Reported measurements

composition, source, unit cell volume [Å³]
"ZnAl2Se4 (spinel, Fd-3m, Z = 8, high-pressure phase, made at 4.5 GPa and 400 C)", lab-measured, 1190
"C5H4ClNO (Cc, 96 atoms per cell, 93 K, diffraction)", lab-measured, 1030
"Sr2RuH6 (fluorite-type metal lattice, Fm-3m, 36 atoms per cell, X-ray powder diffraction)", lab-measured, 439
"CaTiO3 (tetragonal I4/mcm, I4/mcm, 20 atoms per cell, high-temperature phase, above 1498 K transition)", lab-measured, 235
"Ag10Te4Br3 (Cmcm, 136 atoms per cell, 293 K, diffraction)", lab-measured, 3330
"Mo2Zr (MgCu2 type, Fd-3m, Z = 8)", lab-measured, 427
"BaAu2F8 (I-4, 44 atoms per cell, diffraction)", lab-measured, 728
"Ag (fcc, Fm-3m, 4 atoms per cell, 298 K)", lab-measured, 69
"Ag5Zn8 (gamma-brass type, I-43m, Z = 4)", lab-measured, 811
"EuFe4Al8 (CeMn4Al8 type, I4/mmm, 26 atoms per cell)", lab-measured, 398
"TlF (Pbcm, 8 atoms per cell, diffraction)", lab-measured, 173
"Ag (P63/mmc, 2 atoms per cell, diffraction)", lab-measured, 36
"Ce5C2Br9 (Pnma, Z = 4, 293 K, diffraction)", lab-measured, 1810
"TiGaNi2 (Fm-3m, Z = 4, diffraction)", lab-measured, 203
"LaAlO3 (rhombohedral perovskite, R-3c, hexagonal axes, 30 atoms per cell, single crystal, 300 K, hexagonal setting, single-crystal XRD)", lab-measured, 327
"YBRh3 (Pm-3m, 5 atoms per cell, diffraction)", lab-measured, 72